With r2SCAN, against HSE06's band edges, we obtain for the point defect Ga$_{\mathrm{Ge}}$ in orthorhombic Ge$_{4}$Se$_{3}$S in Pmn2$_{1}$ a donor level below the CBM of 1.04 eV, a depth of the deepest CTL from the closest band edge of 0.27 eV, an acceptor ionisation energy (E$_{A}$ − E$_{V}$) of 0.27 eV, a classical barrier for nonradiative carrier capture of 2.15 eV and a peak position of the acceptor luminescence band of 0.82 eV. Calculations on cubic Al$_{2}$RuPd in Fm-3m (constrained to the Hf$_{2}$RuPd lattice) with optB88-vdW (remark: doubtful) yield an average Fermi velocity of 4.232 10⁵ m/s. With DD-RSH-CAM, we obtain for the point defect Cl$_{\mathrm{O}}$ in orthorhombic Cd$_{2}$BeO$_{3}$ in Cmc2$_{1}$ (Wyckoff site 8b, x = 0.14, y = 0.19, z = 0.55) (remark: further charges may be stable) a (+/0) charge transition level above the VBM of 3.07 eV and a (+/0) charge transition level below the CBM of 0.03 eV. Calculations on rhombohedral V$_{2}$Mo$_{2}$O$_{11}$ in R-3m with HSE06+SOC yield an undoped Seebeck coefficient at 900 K in the density-of-states scattering model of -925 μV K⁻¹. Calculations on the point defect K$_{\mathrm{Ba}}$ in tetragonal Ba$_{3}$In$_{2}$O$_{6}$ in I4/mmm (at (0, 0, 0.18) on a 4e lattice site) with r2SCAN with HSE06 band edges (remark: further charges may be stable) yield a zero-phonon energy for electron capture at a centre of charge 0 of 1.69 eV, a Franck-Condon shift d$_{FC}$ for capture of an electron by a center of charge 0 of 0.74 eV, a mean phonon energy ħω for electron capture at q = 0 of 42 meV, a lower-bound Huang-Rhys factor for capture of an electron by the defect with charge 0 of 17.6, a classical CC-diagram barrier to nonradiative electron trapping by a defect of charge 0 of 0.30 eV and an emission peak energy for radiative electron capture in charge state 0 of 0.95 eV. With hybrid DFT (HSE06), we obtain for tetragonal LiP$_{7}$ in I4$_{1}$/acd a theoretical smallest direct gap of 2.42 eV and a theoretical E$_{gap}$ with SO coupling of 2.39 eV. Calculations on monoclinic KGaI$_{2}$ in Cm with r2SCAN+rVV10 yield a Ga–I nearest-neighbor distance of 3.06 Å and a K–I nearest-neighbor distance of 3.40 Å. With r2SCAN+U, we obtain for monoclinic NaCuMg$_{3}$V$_{3}$O$_{12}$ in C2/c a mass density of 3.51 g/cm³. With DFT (r2SCAN), we obtain for BeSe in P42/mnm (at 600 K) a lattice thermal conductivity (κ$_{l}$) along [100] of 14 W m⁻¹ K⁻¹, a κ$_{ph}$ ∥ b of 14 W m⁻¹ K⁻¹ and a c-axis lattice thermal conductivity of 25 W m⁻¹ K⁻¹. With r2SCAN+SOC, we obtain for free holes in perovskite lanthanum rhodate (remark: The undoped crystal's own electrons and holes change the coefficient by 10 μV/K or more up to 10¹⁸ per cm³ at 600 K and up to 10¹⁹ at 900 K, and the second set's often at heavier doping and lower temperature too. Those values, of which some even have their sign reversed, hang on the gap, and on giving electrons and holes the same relaxation time. r2SCAN usually makes a gap too narrow. HSE06 gives these bands a gap of 2.12 eV) a Seebeck coefficient S at T = 900 K and doping concentration 1e+18 cm⁻³ of -187 μV K⁻¹, a Seebeck coefficient S at T = 900 K and doping concentration 1e+19 cm⁻³ of 224 μV K⁻¹, a Seebeck coefficient S at T = 900 K and doping concentration 1e+20 cm⁻³ of 396 μV K⁻¹ and a Seebeck coefficient S at T = 900 K and doping concentration 1e+21 cm⁻³ of 218 μV K⁻¹. With DFT-PBEsol, we obtain for the point defect V$_{\mathrm{Ni}}$ (q = 0) (site 3 of 5) in tetragonal TaNi$_{14}$Ga in P4/mmm (32-atom cell, μ$_{i}$ = μ$_{i}$(pure element)) an E$_{f}$ of 1.96 eV. With DFT (r2SCAN), we obtain for monoclinic Sc$_{2}$Cr$_{3}$S$_{12}$ in C2/m an energy lowering from the most stable collinear to a spiral spin structure of 0.0 meV per magnetic atom, a spin rotation per unit length along the spiral propagation direction of 0 ° per nm and a departure from collinearity between the closest mutually rotated neighbouring moments in the spiral of 0.00 °. With HSE06 with independent particles, we obtain for rhombohedral lanthanum gallate (wavelength: 589) an optical absorption coefficient at 589 nm (HSE06 bands) of 0 per μm, a HSE06 high-frequency dielectric constant in the independent-particle approximation of 4.09 and an Abbe number from the HSE06 band structure of 46.7. Calculations on trigonal Co$_{4}$Pd$_{3}$Ni$_{3}$ in P3m1 (uniaxial strain ε = -2% along [11-20]) with DFT-PBEsol yield an average lateral strain of 0.588 %. Calculations on Mn2Ga2Se5 in P-3m1 (at 600 K) with r2SCAN+rVV10 yield a median phonon MFP for thermal transport of 9.7 nm, a median group speed of heat-conducting phonon modes of 1.9 km/s and a median phonon scattering time for heat-carrying modes of 5.1 ps. Calculations on Ibam SiS2(010) on P4/nmm SrHBr(001) with r2SCAN+rVV10 yield a separation work of 0.148 J/m^2, a minimum interfacial distance of 3.46 Å and an interface dipole Δ of -0.102 eV. Calculations on tetragonal MnPdPt$_{2}$ in I4/mmm with DFT (r2SCAN) yield a lightness in the CIE L*a*b* color space of 85, a CIELAB a* (+ red, − green) of 0.00, a CIELAB b* of 1 and a CIE 1976 a,b chroma of 1. Calculations on monoclinic W$_{2}$Te$_{3}$Se in Cm with optB88-vdW (remark: doubtful: it includes the strain energy of another functional's geometry) yield an enthalpy of formation of -0.08 eV per atom. Calculations on Cu$_{6}$Sn$_{5}$(100)/orthorhombic perovskite BaTiO$_{3}$(010) with r2SCAN+rVV10 with HSE06 band edges (remark: this method failed a lab check: a barrier's change between two metals on one substrate) yield a φ$_{Bn}$ of 0.17 eV and a φ$_{Bp}$ of 3.35 eV. With r2SCAN+SOC, we obtain for electrons in the conduction band of monoclinic AgPSe$_{3}$F$_{6}$ in C2/m a Seebeck coefficient S at T = 600 K and doping concentration 1e+18 cm⁻³ of -690 μV K⁻¹, a Seebeck coefficient S at T = 600 K and doping concentration 1e+19 cm⁻³ of -491 μV K⁻¹, a Seebeck coefficient S at T = 600 K and doping concentration 1e+20 cm⁻³ of -294 μV K⁻¹ and a Seebeck coefficient S at T = 600 K and doping concentration 1e+21 cm⁻³ of -106 μV K⁻¹. With r2SCAN with HSE06 band edges, we obtain for the point defect F$_{\mathrm{S}}$ in orthorhombic AgNiSbS$_{3}$ in P2$_{1}$2$_{1}$2$_{1}$ (site 4a: 0.16 0.12 0.91) a zero-phonon line for hole capture in charge state 0 of 0.95 eV, a relaxation energy for hole capture in charge state 0 of 0.20 eV, a mean phonon energy of the q → q + 1 hole-capture transition with q = 0 of 31 meV, a S (Huang–Rhys, lower bound) for h⁺ capture at q = 0 of 6.4, a classical hole capture barrier from the configuration coordinate diagram (initial charge 0) of 0.69 eV and a PL peak position for radiative hole capture by the 0 charge state of 0.75 eV. With DFT (r2SCAN), we obtain for tetragonal Y$_{5}$AuAl$_{4}$ in P4/mmm an elastic tensor component C$_{11}$ of 93.8 GPa, an elastic tensor component C$_{12}$ of 61.3 GPa, an elastic tensor component C$_{13}$ of 58.5 GPa, an elastic tensor component C$_{33}$ of 90.7 GPa, an elastic tensor component C$_{44}$ of 58.6 GPa and an elastic tensor component C$_{66}$ of 59.8 GPa. In experiments on unstrained V2O5 (Pmmn), the electronic permittivity is 4 and the refractive index is 2.42. Calculations on high-pressure delta-vanadium pentoxide (biaxial ε$_{∥}$ = +4.5%, (010) plane) with DFT-PBEsol yield a lowest ω$_{opt}$(Γ) (< 0 if imaginary) of 67.43 cm⁻¹, a mean electronic dielectric constant ε$_{∞}$ of 8.583 and a directionally averaged long-wavelength refractive index of 2.930. Calculations on tetragonal silver aluminum telluride in I-42d with BEEF-vdW yield an elastic stiffness c44 of 20.76 GPa, a ν$_{VRH}$ of 0.328, a longitudinal acoustic velocity (polycrystalline average) of 3.432 km/s, a transverse sound velocity v$_{t}$ of the polycrystalline aggregate of 1.736 km/s and a Debye characteristic temperature from elastic data of 182.2 K. Calculations on orthorhombic Ga$_{2}$AlAs$_{3}$ in Pmm2 with PBE0 yield a theoretical band-gap energy of 2.34 eV. With DFT (r2SCAN), we obtain for tetragonal BaIrSn$_{2}$Ge in I4mm an ω$_{p}$ of 3.43 eV, a √⟨v_F²⟩ of 5.24 ×10⁵ m/s, an interconnect figure of merit ρλ of 23.8 ×10⁻¹⁶ Ω m², a minimum plasma frequency of 3.03 eV, a largest principal value of ω$_{p}$ of 4.13 eV and a ρλ along the most favorable axis of 16.9 ×10⁻¹⁶ Ω m². With r2SCAN with HSE06's shift, we obtain for a-Te-Sb-Se (23 at.% Sb and 11 at.% Se, balance Te) (remark: a learned potential made the glass) a n(1550 nm) of 5.016. Measurements on Co(SCN)2 (C2/m) find a density of 1.955 g/cm³. With r2SCAN+rVV10, we obtain for monoclinic cobalt thiocyanate in C2/m a mass density of 2.77 g/cm³. With r2SCAN+D3(BJ), we obtain for trigonal HfZrSe$_{2}$Te$_{2}$ in P-3m1 (biaxial ε$_{∥}$ = -1%, (0001) plane) a DOS near E$_{F}$ (about ±0.2 eV) of 0.215 states/eV per atom, a strain energy of 2.078 meV atom⁻¹ and an average in-plane normal stress (+ tensile, − compressive) of -1.216 GPa. Calculations on monoclinic CsRbGeO$_{2}$S in C2/m with r2SCAN+SOC yield a valence-band spin splitting of 0.00 meV, a linear-in-k valence-band spin-splitting parameter of 0.00 eV Å, a spin splitting of the conduction band of 0.00 meV and a linear spin-splitting coefficient of the conduction band of 0.00 eV Å. Measurements on Al2SiO5 (Pnma) find a volume of 10.35 Å³/atom (diffraction). Calculations on sillimanite (Al$_{2}$SiO$_{5}$) with DFT (r2SCAN) yield a cell volume per atom of 10.4 A^3/atom. Calculations on orthorhombic perovskite sodium magnesium hydride with DFT (r2SCAN) yield a formation energy relative to the convex hull of 0.0 meV atom⁻¹, a cohesive energy per atom of 2.26 eV per atom and a mass density of 1.52 g/cm³.